When a Zn0.75Cd0.25Se0.625Te0.375/Hg0.375Zn0.625Se0.4375Te0.5625 heterostructure (substrate: CdS0.5625Te0.4375(001)) is calculated with HSE06 + spin-orbit coupling, the electron barrier from the first layer into the second is -0.387 eV, the hole barrier from the first layer into the second is -0.198 eV, the computed first layer's gap is 1.426 eV and the computed second layer's gap is 0.841 eV.
We ran r²SCAN+rVV10 on glassy Ge34Sb13Se30Te23 (remark: a learned potential made the glass) and found that its harmonic heat capacity (500 K) is 0.263 J/(g K) and its harmonic heat capacity (600 K) is 0.264 J/(g K).
We ran HSE06 on AlBAs2 in P-4m2 (-1.6% uniaxial strain along [001]) and found that its computed smallest direct gap is 1.378 eV.
We ran r2SCAN on Li3LaCe2S6 in C2/m and found that its site moments (Ce) is 0.99 μB.
When Ca4CuZn3 in Pmm2 is calculated with r2SCAN, the reflectance (450 nm) is 62 %, the reflectance (550 nm) is 69 %, the reflectance (633 nm) is 73 % and the reflectance (650 nm) is 75 %.
We ran r2SCAN on Mg5NiAg2 in Pbam and found that its colour CIELAB (L*) is 90, its colour CIELAB (a*) is 0.00, its colour CIELAB (b*) is 2 and its colour CIELAB (C*) is 2.
We ran PET-OMat-S+D3(BJ) (machine-learned potential) on MgSiS3 in R-3 and found that its lowest optical phonon at the zone centre (negative if imaginary) is 153.2 cm⁻¹.
When ScTiP in P4/nmm is calculated with r2SCAN, the states at the Fermi level is 0.65 per eV per atom.
When ZrPtGe in F-43m (evaluated at temperature T = 600 K) is calculated with r2SCAN, the frequency below which heat is carried (50%) is 62 cm-1 and the frequency below which heat is carried (90%) is 134 cm-1.
When β-NaS ((0001)-plane biaxial strain: +3%) is calculated with PBEsol, the lattice constant a is 4.590 Å, the lattice constant c is 9.905 Å, the density is 2.023 g/cm³, the mean distance to the nearest neighbour is 2.543 Å, the shortest distance from S to its first shell of neighbours is 2.157 Å and the longest distance from S to its first shell of neighbours is 2.157 Å. Experiment gives unstrained NaS (β, Li2O2 type, P63/mmc) a density of 2.05 g/cm³. Experiment gives unstrained NaS (P63/mmc) a = 4.494, c = 10.228 Å (X-ray rotation and powder photographs).
We ran r2SCAN on Cd substituting for Ta in Ba4Ta2O9 in P63/m (1 in 4) and found that its lattice constant a is 6.085 Å, its lattice constant c is 16.86 Å, its mean distance from the doped site to its 3 nearest neighbours is 2.124 Å and its change in volume per atom is 1.662 %.
We ran r2SCAN on Na4Cd2Si3O10 in C2/c and found that its mean Bader charge (Na) is 0.88 e, its mean Bader charge (Cd) is 1.33 e, its mean Bader charge (Si) is 3.31 e and its mean Bader charge (O) is -1.61 e.
We ran HSE06 on Si7Se4S10 in Ibam and found that its computed least direct gap is 3.15 eV and its computed band gap with spin-orbit coupling is 3.11 eV.
We ran r2SCAN on NiPt6Ga in P4/mmm and found that its net moment is 0.00 μB/atom.
When Hg3TeS2 in C2 is calculated with PET-OMat-S (machine-learned potential), the energy of formation is -0.11 eV/atom.
We ran r2SCAN on Y4GeO8 in Pnma (evaluated at temperature T = 300 K) and found that its frequency below which heat is carried in 100 nm grains (50%) is 87 cm-1 and its frequency below which heat is carried in 100 nm grains (90%) is 233 cm-1.
When Co5Cr3O16 in Cm is calculated with r²SCAN+U, the plasma frequency is 0.48 eV, the rms Fermi velocity is 0.79 ×10⁵ m/s, the resistivity times mean free path is 182 ×10⁻¹⁶ Ω m², the lowest plasma frequency is 0.25 eV, the highest plasma frequency is 0.57 eV and the resistivity times mean free path along best axis is 130 ×10⁻¹⁶ Ω m².
When CdSnZn2Te4 in I-4 (under uniaxial strain of -0.75% in the [001] direction) is calculated with evGW@r²SCAN, the computed smallest direct gap is 2.064 eV.
We ran r²SCAN+D3(BJ) on SnS2 in P42/nmc and found that its lowest optical phonon at the zone centre (negative if imaginary) is 42.10 cm⁻¹, its mean lattice thermal conductivity at 300 K is 9.999 W/(m K), its lattice thermal conductivity across the c axis at 300 K is 14.59 W/(m K), its lattice thermal conductivity along the c axis at 300 K is 0.826 W/(m K) and its mean lattice thermal conductivity at 300 K with a single isotope of each element is 10.30 W/(m K). As measured, SnS2 (P-3m1) has a thermal conductivity of 3.45 W/(m K) (nanostructure, 16 nm, in the basal plane, 295 K, microfabricated thermoelectric measurement platform).
We ran PBEsol on HgGaS2 in I4/mcm and found that its lowest optical phonon at the zone centre (negative if imaginary) is -164.1 cm⁻¹.
We ran PBEsol on Ta3Ni4 in I4/mmm and found that its lowest optical phonon at the zone centre (negative if imaginary) is 78.26 cm⁻¹.
When ordered TiGe0.25Si1.75 in P-1 is calculated with r²SCAN+rVV10, the bulk modulus is 135 GPa.
We ran r²SCAN+rVV10 on Cs2TiCu2Po4 in C222 and found that its mean Bader charge (Cs) is 0.74 e, its mean Bader charge (Ti) is 1.39 e, its mean Bader charge (Cu) is 0.08 e and its mean Bader charge (Po) is -0.76 e.
When Ti3FeAl3Ge2 in P-62m is calculated with r2SCAN, the energy of formation is -0.46 eV/atom.